Formula	Space group	Case	Functional	Remark	Result	measured
orthorhombic FeP3N6	#33	-	r²SCAN+rVV10	-	magnetic moment 0.00 μB/atom	-
cubic Ti4Nb3Sn	#229	-	DFT (r2SCAN)	-	ρ_calc 6.87 g cm⁻³; energy above the convex hull of competing phases 70 meV/atom; cohesive energy Ec 5.27 eV/atom; total DOS at the Fermi energy 1.08 per eV per atom	-
orthorhombic calcium scandate	#63	-	DFT (r2SCAN)	-	mean on-site interatomic force constant (IFC) for Ca 146 N/m; mean on-site interatomic force constant (IFC) for Sc 261 N/m; mean on-site interatomic force constant (IFC) for O 173 N/m	-
amorphous Si66Mg34 oxide	-	-	r²SCAN+rVV10	a learned potential made the glass; this method failed its lab check; its conductivities tend to be low	Allen–Feldman thermal conductivity κAF at T = 600 K 1.18 W/(m·K)	-
monoclinic Ag2P2O7	#12	[001]–[010] shear strain: +3.38%	DFT (r2SCAN)	-	lowest zone-center optical phonon frequency (negative if imaginary) 56.27 cm⁻¹	-
orthorhombic Ca2Rh3As4	#69	-	DFT (r2SCAN)	-	main component Vzz of the EFG tensor at Ca 0.91 ×10²¹ V/m²; calcium electric field gradient (EFG) asymmetry parameter 0.25; magnitude of e²qQ/h at the Ca site 0.898 MHz; max. NQR freq. (Ca) 0.191 MHz; main component Vzz of the EFG tensor at As -15.9 ×10²¹ V/m²; arsenic electric field gradient (EFG) asymmetry parameter 0.15	-
orthorhombic HfNbP	#62	-	DFT (r2SCAN)	-	lightness in the CIE L*a*b* color space 78; CIE 1976 a* coordinate -1; yellowness (b*) 2; chroma (C*ab) 2	-
MgGeO3	P21/m	at 4 GPa	DFT (LDA)	-	computed minimum direct band gap 3.338 eV	MgGeO3 (Pbca) at ambient pressure: optical gap = 5.68 eV (polycrystal, 295 K, diffuse reflectance)
rhombohedral Hf4CrN5	#166	-	PET-OMat-S (machine-learned potential)	-	bulk modulus B0 248 GPa	-
ferroelectric LiNbO3	R3c	holes	HSE06 + spin-orbit coupling	-	Seebeck coefficient at 600 K and a carrier concentration of 1e+18 cm⁻³ 857 μV K⁻¹; Seebeck coefficient at 600 K and a carrier concentration of 1e+19 cm⁻³ 659 μV K⁻¹; Seebeck coefficient at 600 K and a carrier concentration of 1e+20 cm⁻³ 462 μV K⁻¹; Seebeck coefficient at 600 K and a carrier concentration of 1e+21 cm⁻³ 269 μV K⁻¹	-
triclinic C14H30N2O14	#2	-	r²SCAN+rVV10	-	hull distance 148 meV/atom; cohesive energy Ec 4.42 eV/atom; ρ_calc 1.59 g cm⁻³	-
trigonal potassium hexafluororhenate(IV)	#164	-	GW (G0W0 from r²SCAN)	-	computed E_gap 6.06 eV	-
FePt5P	P4/mmm	-	DFT (r2SCAN)	-	(ρλ)_max (worst transport axis) 40.4 ×10⁻¹⁶ Ω m²	-
MgBeSn2As4	I-4	Sn vacancy, site 2d at 0 0.5 0.75, in the growth that favours it most	r²SCAN+rVV10 with HSE06 band edges	further charges may be stable	defect formation energy at the valence band maximum (q = -4) 7.42 eV	-
C9H10Cl2CuN2	P-1	-	r²SCAN+rVV10	-	bulk modulus divided by modulus of rigidity 2.35; longitudinal sound velocity 3.40 km/s; transverse wave speed cT 1.77 km/s; average elastic wave velocity vm 1.98 km/s; Debye temperature θD 266 K; minimum lattice thermal conductivity 0.78 W/(m·K)	-
monoclinic BaSi(PO4)2	#12	(101) surface plane	DFT (r2SCAN)	-	surface energy 0.78 J/m2	-